YMgIn (space group #194) by r2SCAN -> V/N 25.1 Å3/atom
ScHfRh2 (space group P4/mmm) by r2SCAN -> V/N 17.0 Å3/atom
silver hexafluorotantalate (space group #163) by r2SCAN -> V/N 16.3 Å3/atom; vs measured: AgTaF6 (P42/mcm): volume = 14.98 Å³/atom (diffraction)
platinum(II) sulfide (space group #225) by GFN1-xTB (tight binding) -> V/N 17.0 Å3/atom; vs measured: PtS (P42/mmc): volume = 18.36 Å³/atom (diffraction)
SrAg2 (space group #191) by PBEsol+D3(BJ) -> V/N 23.9 Å3/atom; vs measured: SrAg2 (Imma): volume = 25.57 Å³/atom (diffraction)
Pt2Cu (space group #15) by PET-OMAD-S (machine-learned potential) -> V/N 14.0 Å3/atom
PdIn4Ga (space group #141) by r2SCAN -> V/N 23.1 Å3/atom
Ti3SnO8 (space group #71) by HSE06 -> V/N 10.7 Å3/atom
K4CrS4 (space group #137) by r²SCAN+rVV10 -> V/N 28.3 Å3/atom
Na3PtIn3O8 (space group #166) by r2SCAN -> V/N 12.9 Å3/atom
W4B3C3 (space group #38), 1 + 1 superlattice by HSE06 (remark: doubtful: the cells may differ in a second way, such as a distortion that only some of them made, so their differences needn't come from the stated change) -> V/N 11.8 Å3/atom
Sc2IrAl (space group Fm-3m) by r2SCAN -> V/N 17.7 Å3/atom
Cs2KUS4 (space group P2/m) by r²SCAN+rVV10 -> V/N 31.6 Å3/atom
RbFeCl3 (space group #221), -1.5% uniaxial strain along [001] by r2SCAN (remark: doubtful: the cells may be in different spin or electronic states, so their differences needn't come from the stated change) -> V/N 23.7 Å3/atom
Ag3Al (space group #139) by r2SCAN -> V/N 16.6 Å3/atom
LiNdCu2P2 (space group #164) by r2SCAN -> V/N 15.7 Å3/atom